Computed values

crystal  space group  system  theory  remark  highest Γ-point phonon frequency [cm^-1]  experiment
Ba2CePtO6  Fm-3m  -  DFT (r2SCAN)  without LO-TO splitting  722  -
HgNa2S3SeSi  No. 8  -  DFT (PBEsol)  without LO-TO splitting  533  -
CaO6PbSrZr  No. 146  ε_[1-100] = -1.6%, uniaxial  DFT (PBEsol)  without LO-TO splitting  697  -
SSeSn4Te2  No. 166  -  DFT-LDA  without LO-TO splitting  193  -
Al2Se5  No. 87  biaxially strained by +0.5% in the (001) plane  PBEsol+D3(BJ)-ATM  without LO-TO splitting  406  -
Be2TeS  I-42d  -  DFT (r2SCAN)  without LO-TO splitting  590  -
ScTiIrO6  P-31c  -  PBEsol+U  without LO-TO splitting  727  -
YCsO2  P63/mmc  -  LDA+U  without LO-TO splitting  523  -
BBrO3Sn2  No. 150  -  MACE-MPA-0 (machine-learned potential)  without LO-TO splitting  1106  -
FeSi2  P42/mnm  on the lattice of FeGe2  DFT (PBEsol)  without LO-TO splitting  428  -
CuPd2Zr  No. 139  -  DFT (PBEsol)  without LO-TO splitting  202  -
Sn3O4  P42/mbc  -  DFT (r2SCAN)  without LO-TO splitting  622  Sn3O4 (monoclinic, P21/c): highest zone-centre phonon = 700 cm⁻¹ (film, 295 K, Raman)
MgSnAs2  Pna21  on the lattice of MgGeAs2  hybrid DFT (HSE06)  without LO-TO splitting  343  -
BaLaCuSe3  Cmcm  -  r2SCAN+rVV10  without LO-TO splitting  191  -
Cs2K(CO3)2  C2/m  -  DFT (r2SCAN)  without LO-TO splitting  1353  -
CaY2Se2S2  P2/m  -  r2SCAN+rVV10  without LO-TO splitting  277  -